BaSn3O4 (barium tin oxide) (P-62c, #190); r2SCAN, at 300 K with vibrations; volume at 300 K with vibrations by r2SCAN: 19.84 Å³ per atom
V-Cr-Al compound VCrAl2 (Fm-3m, #225); r2SCAN, at 300 K with vibrations; volume at 300 K with vibrations by r2SCAN: 14.82 Å³ per atom
M-type TaGdO4; r2SCAN, at 300 K with vibrations; volume at 300 K with vibrations by r2SCAN: 12.77 Å³ per atom [experimental value: TaGdO4 (P2/c): volume = 12.61 Å³/atom (diffraction)]